At the HSE06+D3 level, platinum(IV) sulfide (space group R-3m, no. 166) (under 8 GPa pressure) shows a calculated energy band gap of 1.43 eV. In the lab, PtS2 (P-3m1) at ambient pressure shows a band gap of 0.95 eV (layer-type structure).
At the r2SCAN level, Bi₃Sb₂Se (space group C2/m, no. 12) shows a calculated energy band gap of 0.00 eV.
At the DD-RSH-CAM with spin-orbit coupling level, barium copper oxide (BaCu₂O₂) (space group I4₁/amd, no. 141) shows a calculated energy band gap of 3.52 eV.
According to HSE06, ordered Li₃Se₀.₅S₁.₅ (space group R-3, no. 148) has a calculated energy band gap of 3.26 eV.
At the HSE06 level, Fe₃GeO₄ (space group I-42m, no. 121) (under 6 GPa pressure) (remark: not the ground state) shows a calculated energy band gap of 0.00 eV.
According to r2SCAN, CuAg2Ni3O6 (space group C2/m) has a calculated energy band gap of 0.00 eV.
At the r2SCAN+rVV10 level, AcCaPS (space group R3m, no. 160) shows a calculated energy band gap of 1.20 eV.
According to r2SCAN, Ba₂₄FO₃₁TcZr₃ (space group P4mm, no. 99) has a calculated energy band gap of 1.40 eV.
At the HSE06 level, Cs3Na2LaBr9 (space group P-3m1) shows a calculated energy band gap of 0.00 eV.
According to PBEsol, ZrV2S (space group Cmcm) (on the lattice of ZrTi2S) has a calculated energy band gap of 0.00 eV.
According to r2SCAN+SOC, intermetallic HfTaAg (space group P4/nmm, no. 129) has a calculated energy band gap of 0.00 eV.
At the HSE06 level, YbIn2Se4 (space group Cccm) shows a calculated energy band gap of 1.41 eV.
According to HSE06, intermetallic Cu₂Ag (space group Cmcm, no. 63) has a calculated energy band gap of 0.00 eV.
At the HSE06 level, columbite-type magnesium metavanadate shows a calculated energy band gap of 3.72 eV.
According to r2SCAN+rVV10, ordered TiTe₀.₅Se₁.₅ (space group C2/m, no. 12) has a calculated energy band gap of 0.00 eV.
At the HSE06 level, a (010)-oriented film of nickel silicide (Ni₅Si) (with a thickness of about 11 Å) shows a calculated energy band gap of 0.00 eV.
At the PBEsol level, CMoSi₂TiY₂ (space group Cm, no. 8) (Cm-type order, 100% pairs of dissimilar atoms) shows a calculated energy band gap of 0.00 eV.
According to LDA, cadmium metastannate (space group R-3c, no. 167) (ε_biax = -1% in the (0001) plane) has a calculated energy band gap of 0.74 eV. Experimentally, unstrained CdSnO3 (Pnma) has a band gap of 3.0 eV (powder).
At the TASK level, Ca₆S₅Se (space group C2/m, no. 12) shows a calculated energy band gap of 3.69 eV.
At the PBEsol+SOC level, the (101) surface of UCuSb2 (space group P4/nmm) (3.9 Å film) shows a calculated energy band gap of 0.00 eV.
At the HSE06 level, Cu₂Se₂SnTe₂Zn (space group C2, no. 5) shows a calculated energy band gap of 0.59 eV.
At the PBE0-1/3 level, magnesium germanium arsenide (space group I-42d, no. 122) shows a calculated energy band gap of 2.63 eV.
According to r2SCANh, GeLi₂P₄Zn₃ (space group P-42m, no. 111) has a calculated energy band gap of 0.85 eV.
At the r2SCAN level, intermetallic Cu₄Au₃Al₂ (space group P-1, no. 2) shows a calculated energy band gap of 0.00 eV.